First-principles data

Au3SbO4 (space group P-43n) by PBEsol => V/N 15 A^3/atom
cubic RbNiF3 by r²SCAN+U => V/N 14 A^3/atom [observed: RbNiF3 (P63/mmc): volume = 14.09 Å³/atom (diffraction)]
orthorhombic La2Zn2Al4SiGe (space group Amm2, No. 38) by r2SCAN => V/N 20 A^3/atom
tetragonal SrCu2Sn2 (space group I4/mmm, No. 139) by r2SCAN => V/N 22 A^3/atom
monoclinic Sr2CaMgCu4P4 (space group C2/m, No. 12) by PBEsol => V/N 18 A^3/atom
SrMgZn2Ga (space group Imm2) by SOGGA11 => V/N 24 A^3/atom
Ca3TaN3 (space group Cmcm) by optB88-vdW => V/N 17 A^3/atom
cubic Na3PTe4 (space group I-43m, No. 217) by r²SCAN+rVV10 => V/N 30 A^3/atom